Simulation summary

r²SCAN+SOC predicts that VFe6Al [P4/mmm] has a magneto-crystalline anisotropy energy density K_MCA of 0.36 MJ/m³, an E_MCA of 0.031 meV per magnetic atom, an anisotropy field Ba of 0.58 T, a magnetic hardness parameter √(K/(μ₀M_s²)) of 0.43, a theoretical (BH)_max of 446 kJ/m³ and a spin contribution to the magnetization of 1.55 T.
r²SCAN+rVV10 predicts that monoclinic Ge1 H2 I2 [C2/m] has a calculated minimum direct band gap with spin-orbit coupling of 2.55 eV.
r²SCAN predicts that LiFe6Ge5 [R-3m] has a mean atomic volume of 13.4 Å³ per atom. When it is measured, the volume is 13.38 Å³/atom (diffraction).
r²SCAN predicts that LaY2InN [P4/mmm] has a first-neighbor distance r(Y–N) of 2.43 Å, a first-neighbor distance r(La–N) of 2.54 Å and a first-neighbor distance r(La–In) of 3.44 Å.
r²SCAN+rVV10 gives monoclinic Cd5 Hg2 Se6 Te3 Zn2 [C2] a compression modulus of 51 GPa.
r²SCAN gives GeAl2ZrO6 [P-3m1] a mean atomic volume of 11.3 Å³ per atom.
HSE06 predicts that a vacancy of O next to interstitial H in Si2N2O [Cmc21] (remark: the atom fills the vacancy) has a metastable (+/0) defect level above the top of the valence band of 3.87 eV, a metastable (+/0) defect level below the bottom of the conduction band of 2.73 eV, a metastable (0/−) defect level above the top of the valence band of 3.64 eV and a metastable (0/−) defect level below the bottom of the conduction band of 2.97 eV.
r²SCAN+rVV10 shifted to the HSE06 gap predicts that monoclinic Hf1 K2 Sn1 Te4 [P2/m] has a refractive index along the a axis at 589 nm of 2.41, a refractive index at 589 nm for light polarized along b of 2.54 and a refractive index n for 589 nm light polarised normal to (001) of 2.97.
optPBE-vdW gives a neutral Ir vacancy (13-fold site) in hexagonal Cr1 Ir2 [P-62m] (27-atom cell, Cr-rich) (remark: doubtful: it includes the strain energy of another functional's geometry) a ΔEf of 1.91 eV.
r²SCAN+U predicts that monoclinic Cs1 F6 Pu1 Rb2 [P2_1/c] has a local magnetic moment on Pu of 4.37 μ_B.
r²SCAN+rVV10 gives a-Se-Ga-As-Ge (29 at.% Ga, 21 at.% As and 11 at.% Ge, balance Se) (remark: a learned potential made the glass) an optical relative permittivity ε_opt of 9.33 and a static dielectric constant ε0 of 14.1.
r²SCAN+U predicts that monoclinic Kochi's catalyst (Li2CuCl4) [C2/m] has an absolute value of the nuclear quadrupole coupling constant of copper of 82.8 MHz and a highest NQR transition frequency for Cu of 41.5 MHz.
r²SCAN gives the (100) surface plane of orthorhombic Fe11 Si1 [Cmmm] (top layer Fe11 Si1, then Fe11 Si1) a change in distance of the outermost Fe atoms from the slab midplane on relaxation of -0.01 Å and a change in distance of the outermost Si atoms from the slab midplane on relaxation of -0.01 Å.
r²SCAN gives orthorhombic Ni1 P3 Si2 [Imm2] an EFG tensor eigenvalue Vzz for Ni of -6.49 ×10²¹ V/m², a quadrupole asymmetry parameter for nickel of 0.97, an absolute value of the nuclear quadrupole coupling constant of nickel of 25.4 MHz, a highest NQR transition frequency for Ni of 14.6 MHz, an EFG tensor eigenvalue Vzz for Si of -1.17 ×10²¹ V/m² and a quadrupole asymmetry parameter for silicon of 0.16.
r²SCAN+rVV10 predicts that monoclinic Cr1 P1 S3 Se1 [C2/m] has a r.m.s. amplitude of vibration of selenium parallel to the a axis at 298 K of 0.091 Å, a b-axis RMS displacement of Se at 298 K of 0.096 Å, a square root of the c-axis mean-square displacement (MSD) of Se at 298 K of 0.102 Å, a r.m.s. amplitude of vibration of sulfur parallel to the a axis at 298 K of 0.097 Å, a b-axis RMS displacement of S at 298 K of 0.102 Å and a square root of the c-axis mean-square displacement (MSD) of S at 298 K of 0.116 Å.
r²SCAN predicts that orthorhombic Fe1 Ni5 [Cmmm] (remark: metallic, and in good metals electrons carry most of the heat) has an electronic contribution to the thermal conductivity (WF law, PBEsol, 300 K) of 370 W m⁻¹ K⁻¹, a B/G of 2.02, a longitudinal elastic wave velocity (vl) of 6.26 km s⁻¹, a speed of sound (transverse waves) of 3.42 km s⁻¹, an average sound velocity of 3.81 km s⁻¹, a ΘD of 514 K and a minimum lattice thermal conductivity of 1.5 W m⁻¹ K⁻¹.